First-principles data

HfFeSi2 [Immm, #71] was studied in DFT (r2SCAN), where its V/N equals 14.0 Å³/atom.
Within r2SCAN+rVV10, SnS2 [P63/mmc, #194] is found to have a zz component of the Sn electric-field-gradient tensor in its principal axis system of 0.85 ×10²¹ V/m², an asymmetry parameter η of the Sn EFG tensor of 0.00, a zz component of the S electric-field-gradient tensor in its principal axis system of -4.82 ×10²¹ V/m², an asymmetry parameter η of the S EFG tensor of 0.00, a magnitude of the S quadrupole coupling constant of 8.08 MHz and a frequency of the uppermost S NQR line of 4.04 MHz.
C16H18O2 [C2/c] was studied in hybrid DFT (HSE06), where its computed band gap equals 4.54 eV.
BaSrPb2Sb2O [Imm2, #44] was studied in hybrid DFT (HSE06), where its computed band gap equals 0.55 eV.
Ag4BeF6 [Cc, #9] was studied in DFT (r2SCAN), where its ⟨q_Bader⟩(Ag) equals 0.75 e, its ⟨q_Bader⟩(Be) equals 1.78 e and its ⟨q_Bader⟩(F) equals -0.80 e.
a tetragonal ZnSnAs2(100)/tetragonal MgGeAs2(001) junction was studied in hybrid DFT (HSE06) (remark: not checked against measurements), where its VBM of ZnSnAs2 relative to MgGeAs2 equals 0.28 eV and its CBM of ZnSnAs2 relative to MgGeAs2 equals -0.58 eV.
Ti2VO5 [C2/c, #15] was studied in r2SCAN+U, with PBEsol+U's ε∞, where its wavenumber of the highest vibrational mode at the Brillouin zone center with TO–LO splitting equals 773 1/cm and its refractive index for light polarised along the slowest principal axis equals 3.87.
Within DFT (r2SCAN), cubic LaFeO3 [Pm-3m, #221] is found to have a density of states within about 0.4 eV of the Fermi energy of 0.312 states/eV per atom, an electron spin polarization in an energy window around EF of -38.89 %, a maximum zone-centre vibrational frequency of the computational cell of 674.5 1/cm and a highest spin magnetic moment among all atomic sites of 3.562 μB. When LaFeO3 (orthorhombic perovskite, Pnma) is measured, the ordered moment is 4.6 μB (for Fe).